Calculated properties

Within vdW-DF2, MgSnZn2O4 in Pmm2 (remark: without LO-TO splitting) is found to have a highest Γ-point phonon frequency of 544 cm⁻¹.
Within DFT-PBEsol, Ta2NiIrPt2Zn2 in C222 (+0.8% biaxial strain in the (001) plane) (remark: without LO-TO splitting) is found to have a highest Γ-point phonon frequency of 224 cm⁻¹.
InGa5ScN7 in R3m was studied in DFT-r2SCAN (remark: without LO-TO splitting), where its highest Γ-point phonon frequency equals 730 cm⁻¹.
Within DFT-PBEsol, C3 Mg2 in C2/m (remark: without LO-TO splitting) is found to have a highest Γ-point phonon frequency of 1737 cm⁻¹.
Ag5 Br1 I4 in I4/mmm ((110) plane strained biaxially by +2%) was studied in DFT-r2SCAN (remark: without LO-TO splitting), where its highest Γ-point phonon frequency equals 110 cm⁻¹.
KCuAlF6 in Pnma was studied in DFT-r2SCAN (remark: without LO-TO splitting), where its highest Γ-point phonon frequency equals 683 cm⁻¹.
theta-AlF₃ was studied in DFT-r2SCAN (remark: without LO-TO splitting), where its highest Γ-point phonon frequency equals 790 cm⁻¹.
B1 Fe1 Ni2 O5 in Pbam was studied in r2SCAN+U (remark: without LO-TO splitting), where its highest Γ-point phonon frequency equals 1328 cm⁻¹.
Within DFT-r2SCAN, Hg1 In1 Sb1 Se1 in R3m (remark: without LO-TO splitting) is found to have a highest Γ-point phonon frequency of 190 cm⁻¹.
In the lab, CaO (Fm-3m) shows a highest zone-centre phonon of 295 cm⁻¹ (infrared dielectric response). rock-salt CaO in Fm-3m was studied in PET-OMAD-S (machine-learned potential) (remark: without LO-TO splitting), where its highest Γ-point phonon frequency equals 269 cm⁻¹.
Within rVV10, Sb2 Se2 Sn1 Te2 in R3m (remark: without LO-TO splitting) is found to have a highest Γ-point phonon frequency of 167 cm⁻¹.
InGa5P6 in R3 was studied in DFT-r2SCAN (remark: without LO-TO splitting), where its highest Γ-point phonon frequency equals 385 cm⁻¹.
C1 Ge1 Si3 Sn5 in Cm ((001) plane strained biaxially by -1.5%) was studied in PET-OMat-S (machine-learned potential) (remark: without LO-TO splitting), where its highest Γ-point phonon frequency equals 526 cm⁻¹.
Within MACE-MPA-0 (machine-learned potential), Hg2 Pb1 Te4 Zn1 in R3m (remark: without LO-TO splitting) is found to have a highest Γ-point phonon frequency of 153 cm⁻¹.
Within HSEsol, Ga2 Te5 in I4/m (remark: without LO-TO splitting) is found to have a highest Γ-point phonon frequency of 241 cm⁻¹.
Within DFT-PBEsol, PbPtN in P42/mmc (remark: without LO-TO splitting) is found to have a highest Γ-point phonon frequency of 893 cm⁻¹.
Within MACE-MPA-0 (machine-learned potential), CdZn6Se7 in R3m (remark: without LO-TO splitting) is found to have a highest Γ-point phonon frequency of 226 cm⁻¹.
Al5 Co1 Ni1 Ru3 in P4mm was studied in DFT-PBEsol (remark: without LO-TO splitting), where its highest Γ-point phonon frequency equals 389 cm⁻¹.
Within DFT-r2SCAN, Ga1 N2 Sc1 in C2/m (remark: without LO-TO splitting) is found to have a highest Γ-point phonon frequency of 683 cm⁻¹.
Within DFT-PBEsol, AlTe in Fm-3m (-1.5% uniaxial strain along [001]) (remark: without LO-TO splitting) is found to have a highest Γ-point phonon frequency of 184 cm⁻¹.
Within PET-MAD-S 1.6 (machine-learned potential), Ag2 Cl6 Sn1 Sr1 in R3 (remark: without LO-TO splitting) is found to have a highest Γ-point phonon frequency of 224 cm⁻¹.
Cd4 Hg2 S1 Te5 in P3m1 ((0001) plane strained biaxially by -2%) was studied in DFT-PBEsol (remark: without LO-TO splitting), where its highest Γ-point phonon frequency equals 264 cm⁻¹.
Ba2 O6 Ru1 Sr1 in I4/m ((001) plane strained biaxially by -1%) was studied in DFT-r2SCAN (remark: not the ground state; without LO-TO splitting), where its highest Γ-point phonon frequency equals 744 cm⁻¹.
Within DFT-PBEsol, C1 Hf1 N5 Ti5 in P3m1 (remark: without LO-TO splitting) is found to have a highest Γ-point phonon frequency of 668 cm⁻¹.
Cd1 Se4 Zn3 in P4̄m2 ((110)-plane biaxial strain: +1.5%, cell clamped out of plane) was studied in DFT-PBEsol (remark: without LO-TO splitting), where its highest Γ-point phonon frequency equals 222 cm⁻¹.
RbCuMgS2 in Cmme was studied in DFT-r2SCAN (remark: without LO-TO splitting), where its highest Γ-point phonon frequency equals 406 cm⁻¹.
Cl6 Mg1 Rb1 Sc1 in P3̄1c was studied in r2SCAN+rVV10 (remark: without LO-TO splitting), where its highest Γ-point phonon frequency equals 390 cm⁻¹.
Ba1 N2 Ti1 in I4̄2d (at 20 GPa) was studied in DFT-PBEsol (remark: without LO-TO splitting), where its highest Γ-point phonon frequency equals 914 cm⁻¹.
pseudobrookite-type CoTi₂O₅ was studied in r2SCAN+U (remark: without LO-TO splitting), where its highest Γ-point phonon frequency equals 776 cm⁻¹.
Within WC, Ag1 Ba1 Mg1 in P4/nmm (remark: without LO-TO splitting) is found to have a highest Γ-point phonon frequency of 225 cm⁻¹.
Experimentally, Ba1 Mo1 O4 (I41/a) has a highest zone-centre phonon of 892 cm⁻¹ (spontaneous Raman). Ba1 Mo1 O4 in P2₁/m was studied in DFT-r2SCAN (remark: has imaginary modes; without LO-TO splitting), where its highest Γ-point phonon frequency equals 919 cm⁻¹.
Within PET-OMAD-S (machine-learned potential), Hg3 S1 Te2 in P6₃mc (remark: without LO-TO splitting) is found to have a highest Γ-point phonon frequency of 248 cm⁻¹.